First-principles data

Within r2SCAN+rVV10, the (331) Zr3Ag surface (Pm-3m) is found to have a γ_surf of 1.93 J/m².
CaMg2Bi2 (P-3m1) was studied in r2SCAN+rVV10, where its absolute value of eQV_zz/h at the magnesium nucleus equals 0.205 MHz, its maximum magnesium nuclear quadrupole resonance (NQR) frequency equals 0.062 MHz, its electric field gradient (EFG) Vzz at bismuth nuclei equals 4.72 ×10²¹ V/m², its bismuth electric field gradient (EFG) asymmetry parameter equals 0.00, its absolute value of eQV_zz/h at the bismuth nucleus equals 48.1 MHz and its maximum bismuth nuclear quadrupole resonance (NQR) frequency equals 8.02 MHz.
Within r2SCAN+rVV10 shifted to the HSE06 gap, Rb4Au2SbP (Amm2) is found to have a refractive index extrapolated to infinite wavelength of 2.58, a high-frequency dielectric constant of 6.67, a refractive index at 589 nm of 3.25, an optical anisotropy Δn in the long-wavelength limit of 0.495, a birefringence value (Δn) at λ = 589 nm of 0.665 and a direct-transition absorption onset at α = 1 × 10⁴ cm⁻¹ of 2.11 eV.
MnGa4 (Im-3m) was studied in r2SCAN0, where its spin contribution to the Mn magnetic moment equals 3.25 μ_B. Experiment gives MnGa4 (Im-3m) an ordered moment of 0.8 μB (cubic PtHg4 type, for Mn, 1.5 K, neutron powder diffraction).
Within r2SCAN, ZrTi3 (Pmmn) is found to have a second-order elastic constant C44 of 38.9 GPa, a second-order elastic constant C55 of 43.8 GPa and a second-order elastic constant C66 of 44.5 GPa.
Within LDA, the (11-20) KNaCu2Te2 surface (P-3m1) (film thickness 8.8 Å) (remark: doubtful: it includes the strain energy of another functional's geometry) is found to have a γ_surf of 0.53 J/m².
Ta2Fe3Ni (R-3m) was studied in PBEsol+DMFT, where its largest persistent d-electron local moment in the paramagnet equals 0.852 μ_B, its highest instantaneous on-site magnetic moment of the d electrons equals 1.961 μ_B and its quasiparticle mass renormalization equals 2.031.
Gd2HgO4 (P-3m1) (temperature: 300) was studied in HSE06, where its fraction of the scattering of heat-carrying phonons arising from four-phonon (4ph) processes in an HSE06 Boltzmann transport calculation at 300 K equals 6.9 % and its phonon mean free path at 50% cumulative lattice thermal conductivity at 300 K (BTE, HSE06) equals 49.8 nm.
Rb3CrO3F3 (R3) was studied in HSE06 (remark: without LO-TO splitting), where its ω_max(Γ) equals 958 cm^-1.
Ti4MnIn3 (P4/mmm) was studied in r2SCAN, where its electron occupation of the 3d subshell per titanium atom equals 2.9, its normalized first moment of the occupied Ti 3d projected density of states about EF equals -1.57 eV, its electron occupation of the 3d subshell per manganese atom equals 6.0, its normalized first moment of the occupied Mn 3d projected density of states about EF equals -1.88 eV, its electron occupation of the 5s subshell per indium atom equals 1.1 and its normalized first moment of the occupied In 5s projected density of states about EF equals -6.30 eV.
Within r2SCAN, the (100) surface of Y12Ni6In (Im-3) is found to have a work function φ of 3.10 eV.
SrCo2V2O8 (I41cd) was studied in r2SCAN+U, where its bulk modulus equals 94 GPa.
HfSiTe (P4/nmm) was studied in HSE06+SOC, where its thermoelectric power of the undoped crystal at 600 K equals -4 μV/K and its thermoelectric power of the undoped crystal at 900 K equals -3 μV/K.
defect chalcopyrite mercury gallium sulfide was studied in SCAN, where its calculated minimum direct band gap equals 1.98 eV. Measurements on HgGa2S4 (I-4) find a smallest direct gap of 2.85 eV (single crystal, 300 K, approximate, onset of direct transitions, Schottky barrier photosensitivity spectrum).
Within r2SCAN with HSE06 band edges, ZrIr2/AlGaSb2(001) (remark: this method failed its lab check) is found to have an n-SBH of 0.55 eV and a p-SBH of 0.30 eV.
Ba3SnO4 (Pmn21) was studied in r2SCAN, where its NLO coefficient d_powder equals 1.92 pm/V, its maximum SHG coefficient d for parallel pump and harmonic polarizations equals 2.90 pm/V and its Miller's rule coefficient Δ equals 0.042 pm/V.
the titanium disilicide (010) (Cmcm)/lead sulfide (110) interface was studied in r2SCAN+rVV10, where its shortest nearest-neighbor distance across the interface equals 2.36 angstrom.
Within r2SCAN+D4, Ca2As3PN8 (P1) is found to have an electron effective mass of 0.46 mₑ.
the (11-20) Sc4Pd2NiZn surface (R-3m) (film thickness 6.9 Å) was studied in optPBE-vdW, where its work function φ equals 3.67 eV.
Within r2SCAN, Zr2TcIr (Fm-3m) is found to have a shortest Zr–Ir bond length of 2.84 angstrom and a shortest Zr–Tc bond length of 2.84 angstrom.
Cs2SrUSe4 (P2/m) was studied in r2SCAN+rVV10, where its splitting between the top valence band and the next same-spin band equals 0.33 eV.
TiV5C4 (C2/m) was studied in r2SCAN, where its second-order elastic constant C11 equals 435 GPa, its second-order elastic constant C12 equals 122 GPa, its second-order elastic constant C13 equals 148 GPa, its second-order elastic constant C22 equals 454 GPa, its second-order elastic constant C23 equals 139 GPa and its second-order elastic constant C33 equals 386 GPa.
Sc3Ir2Ag (Cmmm) (in the Sc3Ir2Cu lattice) was studied in PBEsol, where its electron-phonon mass enhancement parameter λ equals 0.248 and its electron mean free path at 300 K equals 11.61 nm.
Within r2SCAN+SOC, CB electrons in B2CS (I-42d) is found to have a maximum power factor per unit relaxation time (PF/τ) for Seebeck magnitudes ≥ 100 μV/K at 300 K of 8.7 ×10¹⁰ W/(m K² s).
Co2NiPtN (P4/mmm) was studied in r2SCAN, where its density of electronic states at εF equals 0.83 per eV per atom.
Within HSE06+SOC, hole carriers in orpiment (arsenious sulfide) is found to have a maximum PF/τ at 300 K of 8.6 ×10¹⁰ W/(m K² s), a maximum PF/τ at 600 K of 20 ×10¹⁰ W/(m K² s) and a maximum PF/τ at 900 K of 28 ×10¹⁰ W/(m K² s).
Within r2SCAN, SrCa2Ti2O7 (I4/mmm) is found to have a formation energy of -3.39 eV/atom.
Na5TbMo4O16 (I41/a) was studied in r2SCAN, where its hole eff. mass (ab plane) equals 12 mₑ and its mh* along c equals 12 mₑ.
Within r2SCAN+rVV10, FeInIrS5 (P-1) is found to have a density of 6.08 g/cm^3, a signed distance to the hull of all other phases (positive above) of 139 meV/atom and a cohesion energy of 4.30 eV/atom.
Within r2SCAN, MgIr3B (R-3m) is found to have an electric field gradient (EFG) Vzz at magnesium nuclei of 1.81 ×10²¹ V/m², a magnesium electric field gradient (EFG) asymmetry parameter of 0.00, an absolute value of eQV_zz/h at the magnesium nucleus of 8.73 MHz, a maximum magnesium nuclear quadrupole resonance (NQR) frequency of 2.62 MHz and a boron electric field gradient (EFG) asymmetry parameter of 0.00.
The (10-10) surface of Mg6Pd3Sn (P-3m1) was studied in r2SCAN, where its γ_surf equals 0.93 J/m².
Within r2SCAN+SOC, hole carriers in 57R-carborundum is found to have a thermopower S with 1e+18 carriers/cm³ at 600 K of 704 μV/K, a thermopower S with 1e+19 carriers/cm³ at 600 K of 506 μV/K, a thermopower S with 1e+20 carriers/cm³ at 600 K of 309 μV/K and a thermopower S with 1e+21 carriers/cm³ at 600 K of 127 μV/K.